{"formula": "monoclinic Y2MoCrC3", "sg": "Cm", "xc": "r2SCAN meta-GGA", "Curie temperature [K]": 213, "mean-field ordering temperature [K]": 302, "θCW [K]": 302, "bandwidth of spin-wave excitations [meV]": 263}
{"formula": "tetragonal Ba2MnSbO6", "sg": "I4/mmm", "xc": "r2SCAN+U", "Curie temperature [K]": 90, "mean-field ordering temperature [K]": 116, "θCW [K]": 116, "bandwidth of spin-wave excitations [meV]": 30, "quadratic spin-wave dispersion coefficient [meV Å²]": 78, "micromagnetic exchange stiffness [pJ/m]": 0.93}
{"formula": "cubic Pd7Pt", "sg": "Fm-3m", "xc": "r2SCAN meta-GGA", "Curie temperature [K]": 324, "mean-field ordering temperature [K]": 398, "θCW [K]": 397, "bandwidth of spin-wave excitations [meV]": 781}
{"formula": "cubic CaNi7O12", "sg": "Im-3", "xc": "r2SCAN meta-GGA", "Curie temperature [K]": 450, "mean-field ordering temperature [K]": 632, "θCW [K]": 293, "bandwidth of spin-wave excitations [meV]": 1020}
{"formula": "hexagonal La3CoTe", "sg": "P63/m", "xc": "r2SCAN meta-GGA", "Curie temperature [K]": 596, "mean-field ordering temperature [K]": 1140, "θCW [K]": 1140, "bandwidth of spin-wave excitations [meV]": 367}
{"formula": "tetragonal K4VS4", "sg": "P42/nmc", "xc": "r2SCAN+rVV10", "Curie temperature [K]": 2.8, "mean-field ordering temperature [K]": 3.7, "θCW [K]": 3.7, "bandwidth of spin-wave excitations [meV]": 3.6, "quadratic spin-wave dispersion coefficient [meV Å²]": 14, "micromagnetic exchange stiffness [pJ/m]": 0.02}
{"formula": "rhombohedral bismuth nickel oxide", "sg": "R3", "experimental value": "BiNiO3 (perovskite, P-1): Curie temperature 290 K", "xc": "r2SCAN meta-GGA", "Curie temperature [K]": 207, "mean-field ordering temperature [K]": 360, "bandwidth of spin-wave excitations [meV]": 658}
{"formula": "trigonal ZnNiPdF6", "sg": "P-31c", "xc": "r2SCAN+U", "Curie temperature [K]": 89, "mean-field ordering temperature [K]": 131, "θCW [K]": -156, "bandwidth of spin-wave excitations [meV]": 37}
{"formula": "orthorhombic rhodium(IV) fluoride", "sg": "Fdd2", "xc": "r2SCAN meta-GGA", "Curie temperature [K]": 13, "mean-field ordering temperature [K]": 18, "θCW [K]": 18, "bandwidth of spin-wave excitations [meV]": 17, "quadratic spin-wave dispersion coefficient [meV Å²]": 23, "micromagnetic exchange stiffness [pJ/m]": 0.14}
{"formula": "cubic Ni4AgIn", "sg": "F-43m", "xc": "r2SCAN meta-GGA", "Curie temperature [K]": 173, "mean-field ordering temperature [K]": 246, "θCW [K]": 246, "bandwidth of spin-wave excitations [meV]": 531}
{"formula": "tetragonal Y5Zr4Co4", "sg": "I4/m", "xc": "r2SCAN meta-GGA", "Curie temperature [K]": 342, "mean-field ordering temperature [K]": 571, "θCW [K]": 571, "bandwidth of spin-wave excitations [meV]": 672}
{"formula": "rhombohedral FeTi3S6", "sg": "R-3", "xc": "r2SCAN meta-GGA", "Curie temperature [K]": 330, "mean-field ordering temperature [K]": 407, "θCW [K]": 407, "bandwidth of spin-wave excitations [meV]": 148}
{"formula": "LiBaHgF6", "sg": "P312", "xc": "r2SCAN meta-GGA", "Curie temperature [K]": 58, "mean-field ordering temperature [K]": 84, "θCW [K]": 84, "bandwidth of spin-wave excitations [meV]": 66}
{"formula": "Rb4NaF6", "sg": "R-3c", "xc": "r2SCAN meta-GGA", "Curie temperature [K]": 40, "mean-field ordering temperature [K]": 89, "θCW [K]": 89, "bandwidth of spin-wave excitations [meV]": 529}
{"formula": "trigonal RaPtAsO6", "sg": "P312", "xc": "r2SCAN meta-GGA", "Curie temperature [K]": 32, "mean-field ordering temperature [K]": 45, "θCW [K]": 45, "bandwidth of spin-wave excitations [meV]": 52}
{"formula": "rhombohedral Nb3Mo(PO4)6", "sg": "R3", "xc": "r2SCAN+U", "Curie temperature [K]": 0.48, "mean-field ordering temperature [K]": 0.64, "θCW [K]": 0.64, "bandwidth of spin-wave excitations [meV]": 0.15}
{"formula": "tetragonal MnCrAsO6", "sg": "P42nm", "xc": "r2SCAN+U", "Curie temperature [K]": 72, "mean-field ordering temperature [K]": 120, "θCW [K]": -123, "bandwidth of spin-wave excitations [meV]": 31}
{"formula": "La2YSn2", "sg": "P4/mbm", "xc": "r2SCAN meta-GGA", "Curie temperature [K]": 45, "mean-field ordering temperature [K]": 54, "θCW [K]": 52, "bandwidth of spin-wave excitations [meV]": 202}
{"formula": "tetragonal dirubidium tetrachlorochromate", "sg": "I4/mmm", "experimental value": "Curie temperature 57 K (K2NiF4 type, neutron diffraction); Rb2CrCl4 (phase not stated): Curie-Weiss temperature 92 K", "xc": "r2SCAN meta-GGA", "Curie temperature [K]": 279, "mean-field ordering temperature [K]": 619, "θCW [K]": 619}
{"formula": "ZnMn2GaO6", "sg": "P1", "xc": "r2SCAN+U", "Curie temperature [K]": 124, "mean-field ordering temperature [K]": 172, "θCW [K]": 167, "bandwidth of spin-wave excitations [meV]": 49, "quadratic spin-wave dispersion coefficient [meV Å²]": 57, "micromagnetic exchange stiffness [pJ/m]": 1.6}
{"formula": "rhombohedral Ni2MnGeO6", "sg": "R3", "xc": "r2SCAN+U", "Curie temperature [K]": 95, "mean-field ordering temperature [K]": 145, "θCW [K]": -68, "bandwidth of spin-wave excitations [meV]": 37}
{"formula": "Gd3YAl4O12", "sg": "Pm", "xc": "r2SCAN meta-GGA", "Curie temperature [K]": 4.6, "mean-field ordering temperature [K]": 7.2, "θCW [K]": -5.4, "bandwidth of spin-wave excitations [meV]": 0.76, "quadratic spin-wave dispersion coefficient [meV Å²]": 3.6, "micromagnetic exchange stiffness [pJ/m]": 0.05}
{"formula": "monoclinic NaPbMnCl6", "sg": "C2", "xc": "r2SCAN+U+rVV10", "remark": "Some of its fitted couplings may be false, so none of these values can be relied on", "Curie temperature [K]": 40, "mean-field ordering temperature [K]": 51, "θCW [K]": 51, "bandwidth of spin-wave excitations [meV]": 10, "quadratic spin-wave dispersion coefficient [meV Å²]": 54, "micromagnetic exchange stiffness [pJ/m]": 0.37}
{"formula": "rhombohedral LiAc2IrO6", "sg": "R-3", "xc": "r2SCAN meta-GGA", "Curie temperature [K]": 83, "mean-field ordering temperature [K]": 116, "θCW [K]": 116, "bandwidth of spin-wave excitations [meV]": 49, "quadratic spin-wave dispersion coefficient [meV Å²]": 110, "micromagnetic exchange stiffness [pJ/m]": 0.69}
{"formula": "double perovskite Ca2FeOsO6", "experimental value": "Curie temperature 320 K", "xc": "r2SCAN+U", "Curie temperature [K]": 243, "mean-field ordering temperature [K]": 442, "θCW [K]": -723, "bandwidth of spin-wave excitations [meV]": 69, "quadratic spin-wave dispersion coefficient [meV Å²]": 214, "micromagnetic exchange stiffness [pJ/m]": 1.5}
{"formula": "rhombohedral MgCrF6", "sg": "R-3", "xc": "r2SCAN+U", "Curie temperature [K]": 7.0, "mean-field ordering temperature [K]": 8.9, "θCW [K]": 8.9, "bandwidth of spin-wave excitations [meV]": 3.1, "quadratic spin-wave dispersion coefficient [meV Å²]": 10, "micromagnetic exchange stiffness [pJ/m]": 0.08}